First-principles data

When LiGaSi2O6 (space group C2/c) is calculated with r²SCAN, the theoretical density is 3.74 g/cm³, the signed distance to the hull of all other phases (positive above) is 13 meV/atom and the cohesive energy per atom is 5.79 eV/atom.

We ran r2SCAN+rVV10 on P2O3S2 (space group P321) and found that its V/N is 20 Å^3/atom. Experimentally, P2O3S2 (I-4c2) has a volume of 20.20 Å³/atom (diffraction).

When antifluorite Na2O (external pressure of 5 GPa) is calculated with GW (G0W0 from PBE), the calculated E_gap is 4.3 eV.

We ran r2SCAN+rVV10 on LaBi2Te2F2 (space group R-3m, #166) and found that its theoretical density is 7.48 g/cm³, its signed distance to the hull of all other phases (positive above) is 32 meV/atom and its cohesive energy per atom is 4.34 eV/atom.

When ordered Hf0.5Zr0.5C (space group R-3m, #166) is calculated with MACE-MPA-0 (machine-learned potential), the minimum optical phonon frequency ω_min at the Γ point (imaginary modes negative) is 151.9 cm⁻¹.

When Na2CaPbO4 (space group P2/m, #10) is calculated with PBEsol, with polar phonons by Feynman's polaron, the effective mass of the large electron polaron is 0.401 mₑ.

When MgGeO3 (space group R3c) is calculated with r²SCAN, the theoretical density is 5.09 g/cm³, the signed distance to the hull of all other phases (positive above) is 79 meV/atom and the cohesive energy per atom is 5.09 eV/atom. As measured, MgGeO3 (ilmenite, R-3) has a density of 4.97 g/cm³.

When Mg2ZnF6 (space group P42/mnm, #136) is calculated with r²SCAN, the net spin moment is 0.0 μB per atom.